crystal, symmetry, case, functional, result, measured
rhombohedral TiBaO3, -, "In_Ti defect, 25% In substitution", PBEsol, calculated widest band gap in the vicinity of the Fermi level 2.876 eV; calculated HOMO-LUMO energy gap ΔEHL 0.000 eV, "undoped TiBaO3 (perovskite, P4mm): band gap 3.3 eV (approximate)"
Ba3Ti3O12B2, P-62m, -, "HSE06, on the structure from r2SCAN", ε∞ (HSE06) 4.21, -
MoWTeSe3, P1, "Sb_Se defect (site 3 of 6), substituted fraction x = 1/12", r2SCAN+rVV10, lattice constant a 3.378 Å; cell length b 5.796 Å; cell parameter along the c axis 13.99 Å; average distance from the dopant site to its 3 nearest neighbors 2.750 Å; change in cell volume per atom 0.842 %, -
ZrCl2, P-6m2, -, HSE06 with spin-orbit coupling where it matters, electron effective mass 0.73 m_e, -
CrRbO2, R-3m, start: HSE06, G0W0 from HSE06, bandgap from single-shot GW on top of HSE06 4.36 eV; spin-conserving Eg^dir (G0W0/HSE06) 5.16 eV; CBM spin splitting ΔE_CBM (G₀W₀/HSE06) 0.68 eV; splitting between majority- and minority-spin valence band edges in HSE06-based G0W0 1.50 eV, -
PtTe2, P-3m1, -, vdW-DF-cx, volume 24.5 Å³ per atom, volume 24.43 Å³/atom (diffraction)
AlB2-type YB2, -, "uniaxial [11-20] strain of +2%, laterally clamped", PBEsol, wavenumber of the lowest-lying optical phonon at the Brillouin zone centre (negative if imaginary) 349.2 cm^-1; electron-phonon coupling parameter 0.386; electron mean free path at 300 K 9.638 nm, -
YbBa2SbO6, Fm-3m, -, r2SCAN, density 7.51 g/cm³, -
Ti3MnN4, P4/mmm, -, r2SCAN, magnetization M 0.00 μB/atom, -
ZnGeN2, R-3m, "(0001) biaxial strain, ε = -1.2%", WC, calculated smallest direct gap 1.087 eV, "unstrained ZnGeN2 (Pna21): band gap 3.2 eV (powder, diffuse reflectance at room temperature)"
Sr6NiGe, P3m1, -, r2SCAN, largest atomic magnetic moment 0.10 μB; spontaneous magnetization 0.02 T, -
VBeKO4, I-4, -, HSE06, calculated minimum direct band gap 5.14 eV, -